Computed values

[r2SCAN] CuAu5Ga4 in C2/m: electric field gradient V_zz at Cu = 2.87 ×10²¹ V/m², electric field gradient asymmetry η at the copper nucleus = 0.68, magnitude of e²qQ/h at the Cu site = 15.3 MHz, highest nuclear quadrupole resonance frequency of copper = 8.20 MHz
[r²SCAN shifted to the HSE06 gap] CaYPS in R3m: refractive index n (λ → ∞) = 2.73, electronic dielectric constant = 7.47, refractive index at 589 nm = 3.35, long-wavelength birefringence = 0.113, optical anisotropy Δn (589 nm) = 0.373, direct-transition absorption onset at α = 1 × 10⁴ cm⁻¹ = 1.98 eV
[PET-OMat-S (machine-learned potential)] ordered Hg0.5Zn0.5SnTe2 in C2/m (remark: without LO-TO splitting): highest-frequency Γ mode without LO–TO splitting = 126 cm-1
[r2SCAN] Ni2RhZnC in P4/mmm: Re(ε) at 633 nm = 0.47, imaginary part of the dielectric function at 633 nm = 17
[SevenNet-l3i5+D3(BJ) (machine-learned potential)] Sb2TeSe4 in C2/m: formation energy from the elements = -0.1 eV/atom
[HSE06] (010) La(H2PO2)3·H2O surface in P-1, terminated by half a plane of H, with O beneath, from the bulk band edges: conduction band minimum below the vacuum level = 1.7 eV
[r2SCAN] Nb2O5 in C2: shortest Nb–O bond length = 1.87 angstrom
[r2SCAN] Ni12GeSb3 in P4/mmm: C_abs/V of a small sphere in water (400–700 nm) = 20 μm²/μm³, C_abs/V of a small sphere in water (700–1350 nm) = 3.0 μm²/μm³
[r2SCAN] LiSrMgAu2 in I-4m2: electric field gradient asymmetry η at the magnesium nucleus = 0.00, magnitude of e²qQ/h at the Mg site = 0.892 MHz, highest nuclear quadrupole resonance frequency of magnesium = 0.268 MHz
[r²SCAN+rVV10] BaYBSe4 in P21/m: energy above hull (E_hull) = 39 meV per atom, E_coh per atom = 4.94 eV/atom, ρ_calc = 5.26 g/cm³
[rVV10] SrMgIrGa in R3m, keeping the SrMgNiGa lattice: DOS within ~0.2 eV of E_F = 0.550 states/eV per atom
[r²SCAN+U] Ca2CoPdO5 in Cmc21: largest local spin moment inside an integration sphere = 2.40 Bohr magnetons, energy by which the best altermagnetic configuration is favored over the best non-altermagnetic one = -31 meV per magnetic atom
[PET-OMat-S (machine-learned potential)] NpSe in Fm-3m: bulk modulus = 70 GPa [expt.: bulk modulus 60 GPa]
[r2SCAN] La2Ni3RuP4 in P-4m2: ω_p = 2.94 eV, root-mean-square Fermi velocity = 4.12 ×10⁵ m/s, ρ_0 × λ = 26.8 ×10⁻¹⁶ Ω m², minimum plasma frequency = 2.34 eV, maximum plasma frequency = 3.20 eV, ρλ product along the best axis = 22.5 ×10⁻¹⁶ Ω m²
[HSE06] Ba2ZnGe2O7 in P-421m, Ni on the Zn site (Ni_Zn): (+1/0) thermodynamic transition level above the valence band edge = 1.61 eV, donor ionization energy (+1/0) = 3.43 eV
[r²SCAN with HSE06 band edges] scheelite-type CaMoO4 in I41/a, C on O's site, in the growth that favours it most (remark: further charges may be stable): formation energy in the +4 charge state with the Fermi level at the valence band maximum = -5.67 eV, formation energy in the +3 charge state with the Fermi level at the valence band maximum = -3.33 eV, formation energy in the +2 charge state with the Fermi level at the valence band maximum = -1.25 eV, formation energy in the +1 charge state with the Fermi level at the valence band maximum = 1.51 eV, formation energy in the 0 charge state with the Fermi level at the valence band maximum = 4.68 eV, formation energy in the -1 charge state with the Fermi level at the valence band maximum = 8.25 eV
[r²SCAN0] EuOs4Sb12 in Im-3: Debye temperature θ_D = 311 K [expt.: Debye temperature 304 K (filled skutterudite, single crystal, calorimetric, with separate Einstein mode)]
[r²SCAN+rVV10] orthorhombic tin(II) sulfide in Pnma: shortest Sn–S bond length = 2.64 angstrom
[HSE06+D3] GeTe2Se2S6O18F6 in P-1: calculated lowest direct bandgap = 2.14 eV, ρ_calc = 3.09 g/cm³, energy relative to the most stable decomposition products = 23 meV per atom
[r2SCAN] La2FeRu2 in Immm: largest local spin moment inside an integration sphere = 2.98 Bohr magnetons
[sX-LDA] La2AsTe in P4/mmm: calculated VBM–CBM gap = 0.0 eV
[r2SCAN] ordered Cs1.5K0.5AuP in Pm, keeping the Cs3KAg2P2 lattice: softest optical mode frequency at q = 0 (negative if unstable) = 40.46 cm-1
[r2SCAN] Y6Au5Ga in Immm: C_abs/V of a small sphere in water (400–700 nm) = 24 μm²/μm³, C_abs/V of a small sphere in water (700–1350 nm) = 8.3 μm²/μm³
[r²SCAN+U] Mg2NiTa2O8 in C2/c, evaluated at temperature T = 600 K: lattice contribution to the thermal conductivity along a within one grain of size 100 nm = 2.1 W/(m K), phonon thermal conductivity in the b direction inside one 100 nm grain = 2.5 W/(m K), lattice thermal conductivity κ_L of an individual 100 nm crystallite along the c axis = 3.0 W/(m K)
[r²SCAN+rVV10] barium thiosilicate (Ba2SiS4) in Pnma: elastic tensor component C11 = 78.8 GPa, elastic tensor component C12 = 30.4 GPa, elastic tensor component C13 = 33.6 GPa, elastic tensor component C22 = 85.9 GPa, elastic tensor component C23 = 20.1 GPa, elastic tensor component C33 = 54.8 GPa
[r2SCAN] Rb2Sr2TeO6 in C2/m: calculated lowest direct bandgap = 2.99 eV, calculated band gap in the presence of spin-orbit coupling = 2.93 eV
[r2SCAN] Zr6RhAl2 in P-62m: formation energy from the elements = -0.5 eV/atom
[r²SCAN+rVV10] C17H15ClO3S in P-1: V/N = 10 Å^3/atom
[r²SCAN+rVV10] PdV2Te6 in C2/m: volume scaling exponent of the magnetic moment = 0.44, inverse volume compressibility = 33.3 GPa
[r2SCAN] Pt4GaAl in Cmcm: N(E_F) with SOC = 0.38 per eV per atom
[r²SCAN+rVV10] BaPtTe in P-6m2: D(E_F) = 0.058 per eV per atom
[r2SCAN] neodymium dioxycarbonate (Nd2O2(CO3)) in Cmcm: m*_DOS (electrons) = 1.7 m₀, effective conduction band density of states (300 K) = 5.8e+19 cm⁻³, energy difference between the first and second conduction bands = 0.00 eV, m_h = 1.9 m₀, density of states effective mass of holes = 3.1 m₀, effective valence band density of states (300 K) = 1.4e+20 cm⁻³